For nitrogen, the first ionization energy is 14.53 eV.

For oxygen, the first ionization energy is 13.62 eV.

Fluorine's first ionization energy is 17.42 eV.

Neon's first ionization energy is 21.56 eV.

The measured first ionization energy of sodium is 5.14 eV.

The measured first ionization energy of magnesium is 7.65 eV.

Aluminum's first ionization energy is 5.99 eV.

Silicon's first ionization energy is 8.15 eV.

Phosphorus has a first ionization energy of 10.49 eV.

The first ionization energy of sulfur is 10.36 eV.